Computed values

Ca$_{3}$AlN$_{3}$ (space group P4/mmm), uniaxially strained by -1% along [001] / r2SCAN / lattice constant a: 3.557 Å / lattice constant c: 8.929 Å / density: 2.782 g/cm³ / mean distance to the nearest neighbour: 2.084 Å / shortest distance from N to its first shell of neighbours: 1.745 Å / longest distance from N to its first shell of neighbours: 2.515 Å; vs measured: unstrained Ca3AlN3 (monoclinic, P21/c): density 2.993 g/cm³ (single crystal, calculated from X-ray cell)
tremolite Ca$_{2}$Mg$_{5}$Si$_{8}$O$_{22}$(OH)$_{2}$ / PBE / volume: 12 Å³ per atom; vs measured: volume 11.03 Å³/atom (diffraction)
Sr6Bi3O2 (space group I4/mmm) / r²SCAN+rVV10 / rms displacement along one axis at 298 K (Sr): 0.107 Å / rms displacement along one axis at 298 K (Bi): 0.105 Å / rms displacement along one axis at 298 K (O): 0.101 Å
MoCoPt$_{6}$ (space group C2/m) / r2SCAN / magnetisation: 0.23 T / spin polarisation at Fermi level: 4 %